Calculated properties

According to DFT-HSE06, monoclinic Ce2N4TaU (P2/m) has a calculated band gap of 0.00 eV. At the r²SCAN+rVV10 level, a chalcopyrite AgGaTe2(110)/tetragonal CdSnAs2(110) stack (remark: not checked against measurements) shows a valence offset (film less substrate) of 0.13 eV and a conduction offset (film less substrate) of 0.75 eV. According to r²SCAN+U, the (110) surface of monoclinic lithium hexafluorotitanate(III) (terminated by F (out of 4 F), with Li beneath, from the bulk band edges) has a surface ionization energy of 4.87 eV. At the BLYP level, foordite tin niobate shows a volume of 14.0 Å³/atom. Measurements on SnNb2O6 (C2/c) find a volume of 12.87 Å³/atom (diffraction). At the DFT-r2SCAN level, tetragonal CoGa5Tb (P4/mmm) shows a volume of 16.9 Å³/atom. According to PBEsol+U, rhombohedral CoCrLa2O6 (R-3) has a calculated band gap of 0.15 eV. At the r²SCAN+rVV10 level, KInTe2 (I4/mcm) shows a mean on site force constant (K) of 24 N/m, a mean on site force constant (In) of 111 N/m and a mean on site force constant (Te) of 80 N/m. At the DFT-r2SCAN level, CaPdCuSi2 (I-4m2) shows a wavelength (dip in reflectance) of 430 nm and a reflectance (dip in reflectance) of 33 %. According to DFT-r2SCAN, monoclinic Ba4CoCu7O24Sr4 (Cm) has a calculated band gap of 0.00 eV. At the DFT-r2SCAN level, tetragonal B2Fe5Nb2Ta (P4/mbm) shows an electrons per atom (filled shells, Ta 5d) of 4.0, a band centre from the Fermi level (filled shells, Ta 5d) of -2.98 eV, an electrons per atom (filled shells, Nb 4d) of 4.2, a band centre from the Fermi level (filled shells, Nb 4d) of -2.91 eV, an electrons per atom (filled shells, Fe 3d) of 6.9 and a band centre from the Fermi level (filled shells, Fe 3d) of -2.23 eV. According to r²SCAN+rVV10, SrSn3I8 (R-3m) has a calculated least direct gap with spin-orbit coupling of 2.21 eV. According to DFT-r2SCAN, 33R-SiC (R3m) has a strongest Raman line of 789 cm-1, a strongest Raman line percent of area of 32, a strongest Raman line efficiency of 49 ×10⁻⁹ per cm per sr, a total Raman efficiency of 150 ×10⁻⁹ per cm per sr and a mean electronic permittivity of 6.61. In the lab, SiC (α) shows an electronic permittivity of 6.7 (from n squared). At the DFT-r2SCAN level, Sm2Pd2Cd (P4/mbm) shows a bulk modulus of 84 GPa. According to r²SCAN with HSE06 band edges, interstitial O in KBePO4 (Pna21) (in the growth that favours it most) has a formation energy with Fermi level at valence band top (charge +1) of 2.09 eV, a formation energy with Fermi level at valence band top (charge 0) of 3.44 eV, a formation energy with Fermi level at valence band top (charge -1) of 6.81 eV and a formation energy with Fermi level at valence band top (charge -2) of 11.24 eV. At the DFT-r2SCAN level, Li4GaRuO6 (C2) shows an electron effective mass of 5.20 m_e. At the DFT-r2SCAN level, tetragonal ordered Hf0.5Ti1.5Pd (P4mm) shows a shear modulus of 58.1 GPa, a Young's modulus of 154 GPa, a Poisson ratio of 0.33, a density of 8.83 g/cm³, a hydrostatic bulk modulus of 149 GPa and a universal anisotropy index of 1.4.